Computed values

Na3NbO4 (R3m); r2SCAN; mean atomic volume 13.6 Å³ per atom [measured: Na3NbO4 (C2/m): volume = 12.25 Å³/atom (300 K, diffraction)]
CuVF8 (C2/m); r²SCAN+U; mean atomic volume 14.1 Å³ per atom
MnOCl (Pmmn); r²SCAN+rVV10 (remark: the magnetic order is undecided); magnetic moment 1.33 μB/atom
zincblende BeSe (F-43m), -0.75% uniaxial strain along [111]; GW (G₀W₀@PBE); computed bandgap energy 3.68 eV [measured: unstrained BeSe (F-43m): band gap = 4.0 eV]
RaSeS (C2/m); r²SCAN+rVV10; magnetic moment 0.00 μB/atom
delafossite AgInO2 (R-3m); PBEsol; G_VRH 31.60 GPa; modulus of elasticity (Hill average) 87.43 GPa; c11 172.7 GPa; c12 73.89 GPa; c13 90.43 GPa
Co2S3 (R3); r2SCAN; volumetric mass density 4.37 g cm⁻³; cohesive energy (E_coh) 4.03 eV/atom; electronic density of states at the Fermi level N(EF) 0.37 per eV per atom [measured: Co2S3 (phase not stated): density = 4.8 g/cm³]
LaFe3P (P4/nmm); PBE; volumetric mass density 6.66 g cm⁻³; cohesive energy (E_coh) 5.00 eV/atom; electronic density of states at the Fermi level N(EF) 0.36 per eV per atom
HoOCl (R-3m); r²SCAN+rVV10 (remark: 4f levels left out); computed direct gap Eg^dir 5.29 eV
LuThSb (I4/mmm); r²SCAN+rVV10; mean atomic volume 28.2 Å³ per atom
TiTaRe2 (P4mm); PBEsol (remark: without LO-TO splitting); maximum zone-center phonon frequency (no LO-TO splitting) 307 cm-1
ZrTa5B4 (Amm2); PBE; mean atomic volume 13.1 Å³ per atom